DFT results

At the a learned potential, harmonic, on a structure that the potential relaxed and DFT didn't level, BiGaO3 (Pmc2_1) shows a first phononic band gap edge ratio from a machine-learned interatomic potential (upper/lower, 1 when there is no gap) of 1, a ZPE (MLIP) of 60.6 meV atom⁻¹ and a vibrational entropy at 298 K from a machine-learning potential of 114.0 J/(mol K).
At the DFT (PBEsol) level, NaCl-type CsF shows a mean coefficient of linear thermal expansion at room temperature of 35.20 ×10⁻⁶ K⁻¹, an average Grüneisen parameter at room temperature of 1.792, a heat capacity at constant pressure (300 K) of 51.38 J/(mol K) and an entropy at 298.15 K of 92.58 J/(mol K). As measured, it has a linear thermal expansion coefficient of 31.7 10⁻⁶/K, a Grüneisen parameter of 1.49 (expansion), a heat capacity of 51.1 J/(mol K) (298.15 K, evaluated compilation) and a standard entropy of 92.8 J/(mol K) (298 K).
At the DFT (PBEsol) level, akimotoite (MgSiO3) shows a mean coefficient of linear thermal expansion at room temperature of 6.564 ×10⁻⁶ K⁻¹, a basal-plane linear expansion coefficient α_⊥ at room temperature of 5.619 ×10⁻⁶ K⁻¹, an α_c at room temperature of 8.453 ×10⁻⁶ K⁻¹, an average Grüneisen parameter at room temperature of 1.308, a heat capacity at constant pressure (300 K) of 80.50 J/(mol K) and an entropy at 298.15 K of 54.70 J/(mol K). In the lab, it shows a linear thermal expansion coefficient of 8.13 10⁻⁶/K (298 to 876 K, X-ray cell volumes), a linear thermal expansion coefficient of 10 10⁻⁶/K (ilmenite, along c, 298 to 876 K), a heat capacity of 78 J/(mol K) (ilmenite, 300 K) and a standard entropy of 54.013 J/(mol K) (akimotoite, 298 K). In the lab, MgSiO3 (enstatite, Pbca) shows a Grüneisen parameter of 1.23 (300 K).
At the DFT (PBEsol) level, Al2SbP (R-3m) shows a minimum optical phonon frequency ω_min at the Γ point (imaginary modes negative) of 111.6 cm⁻¹, a mean coefficient of linear thermal expansion at room temperature of 14.03 ×10⁻⁶ K⁻¹, a basal-plane linear expansion coefficient α_⊥ at room temperature of 11.93 ×10⁻⁶ K⁻¹, an α_c at room temperature of 18.22 ×10⁻⁶ K⁻¹, an average Grüneisen parameter at room temperature of 1.743 and a heat capacity at constant pressure (300 K) of 95.76 J/(mol K).
According to PET-OMAD-S (machine-learned potential), KInSe2 (I4/mcm) has a minimum optical phonon frequency ω_min at the Γ point (imaginary modes negative) of 62.32 cm⁻¹, a mean coefficient of linear thermal expansion at room temperature of 35.91 ×10⁻⁶ K⁻¹, a basal-plane linear expansion coefficient α_⊥ at room temperature of 51.82 ×10⁻⁶ K⁻¹, an α_c at room temperature of 4.089 ×10⁻⁶ K⁻¹, an average Grüneisen parameter at room temperature of 1.538 and a heat capacity at constant pressure (300 K) of 101.48 J/(mol K).
At the r2SCAN, harmonic, at constant volume level, NaMgI3 (R-3) shows a r²SCAN-calculated harmonic lattice heat capacity C_v at 298 K of 121.5 J/(mol K).
At the PET-OMAD-S (machine-learned potential) level, HfTiB4 (Pmmm) shows a mean coefficient of linear thermal expansion at room temperature of 5.223 ×10⁻⁶ K⁻¹, an average Grüneisen parameter at room temperature of 1.258, a heat capacity at constant pressure (300 K) of 95.46 J/(mol K) and an entropy at 298.15 K of 73.86 J/(mol K).
At the a learned potential, harmonic, at constant volume, on a structure that the potential relaxed and DFT didn't level, Pb2Si3O8 (I-43m) shows a harmonic phonon heat capacity at 298 K calculated with a machine-learned potential of 222 J/(mol K).
According to DFT (PBE), rock-salt NaBr (Fm-3m) has a mean coefficient of linear thermal expansion at room temperature of 44.03 ×10⁻⁶ K⁻¹, an average Grüneisen parameter at room temperature of 1.751, a heat capacity at constant pressure (300 K) of 52.14 J/(mol K) and an entropy at 298.15 K of 88.94 J/(mol K). In the lab, NaBr (Fm-3m) shows a linear thermal expansion coefficient of 42 10⁻⁶/K (300 K), a Grüneisen parameter of 1.56 (298.15 K, thermodynamic), a heat capacity of 52.3 J/(mol K) (B1, 298 K) and a standard entropy of 86.8 J/(mol K) (298 K).
At the a learned potential, harmonic, on a structure that the potential relaxed and DFT didn't level, CaSO4 (I4_1/amd) shows a first phononic band gap edge ratio from a machine-learned interatomic potential (upper/lower, 1 when there is no gap) of 1.13, a ZPE (MLIP) of 94.6 meV atom⁻¹ and a vibrational entropy at 298 K from a machine-learning potential of 98.4 J/(mol K). As measured, CaSO4 (anhydrite (insoluble), Cmcm) has a standard entropy of 106.69 J/(mol K).
At the r2SCAN, quasi-harmonic to first order, at constant pressure, with the electrons' part, if any level, TmNi4In (F-43m) shows a constant-pressure heat capacity C_p at room temperature computed with the r2SCAN functional of 147.6 J/(mol K).
At the PET-OMAD-S (machine-learned potential) level, wurtzite CdS (P6_3mc) shows a minimum optical phonon frequency ω_min at the Γ point (imaginary modes negative) of 40.77 cm⁻¹, a mean coefficient of linear thermal expansion at room temperature of 3.767 ×10⁻⁶ K⁻¹, an average Grüneisen parameter at room temperature of 0.437, a heat capacity at constant pressure (300 K) of 46.42 J/(mol K) and an entropy at 298.15 K of 73.04 J/(mol K). When CdS (P63mc) is measured, the linear thermal expansion coefficient is 4 10⁻⁶/K (hexagonal, 300 K), the Grüneisen parameter is 0.49 (298 K), the heat capacity is 47.3 J/(mol K) (298 K) and the standard entropy is 74 J/(mol K) (298 K).